With HSE12, we obtain for a (100) slab of CdZn4SSe4 (I-4m2) (4.0-Å-thick slab) a calculated minimum direct band gap of 3.354 eV.

Calculations on Au2HfSe3 (C2/m) with HSE06 hybrid DFT yield a calculated minimum direct band gap of 1.321 eV.

With DD-r²SCANH, we obtain for BaSeI (Immm) a calculated minimum direct band gap of 3.936 eV.

With r²SCAN+D3(BJ), we obtain for CH3SiNO (Pnma) ((001) plane strained biaxially by +2%, remaining dimensions unchanged) a calculated minimum direct band gap of 6.285 eV.

Calculations on Mg2Cu3SbO6 (R-3c) ((10-10) plane strained biaxially by -2.4%, remaining dimensions unchanged) with r2SCAN meta-GGA yield a calculated minimum direct band gap of 1.663 eV.

With GGA-PBEsol, we obtain for Cd6Te5Se (Cm) (+2.25% biaxial strain in the (010) plane) a calculated minimum direct band gap of 0.267 eV.

With HSE06 hybrid DFT, we obtain for MgCaO2 (Pmmn) a calculated minimum direct band gap of 5.908 eV.

With CAM-B3LYP+SOC, we obtain for NaLuTe2 (R-3m) a calculated minimum direct band gap of 5.461 eV.

Calculations on Ag2InGaSe2Te2 (C2) ((001) biaxial strain, ε = +3%) with DD-PBE0 yield a calculated minimum direct band gap of 0.717 eV.

Calculations on GeHfO3 (Pm-3m) (pressure: 6 GPa) with GGA-PBEsol yield a calculated minimum direct band gap of 1.817 eV.

Calculations on Cu2ZnGeS2Se2 (Fmm2) with rev-vdW-DF2 (remark: doubtful: the gap is so narrow that the bands may be crossed or inverted) yield a calculated minimum direct band gap of 0.076 eV. In experiments on Cu2ZnGeS2Se2 (alloy, I-4), the band gap is 1.69 eV (film, external quantum efficiency edge).

With mTASK, we obtain for CuCd2InS4 (I-42m) a calculated minimum direct band gap of 1.434 eV.

With LAK, we obtain for zinc-blende CdS (F-43m) a calculated minimum direct band gap of 1.751 eV. When it is measured, the band gap is 2.42 eV (sphalerite, 298 K).

Calculations on low cristobalite (SiO2) (shear strain of +3% between the [001] and [110] directions) with DD-RSH-CAM yield a calculated minimum direct band gap of 10.80 eV. Measurements on unstrained SiO2 (P42/mnm) find an optical gap of 8.75 eV (single crystal, 290 K, optical absorption threshold).

Calculations on SeO2 (Fdd2) with revM06 yield a calculated minimum direct band gap of 6.781 eV.

Calculations on SrBrI (C2/m) with r²SCAN+rVV10 yield a calculated minimum direct band gap of 4.603 eV. In experiments on SrBrI (Pnma), the optical gap is 5.7 eV (78 K).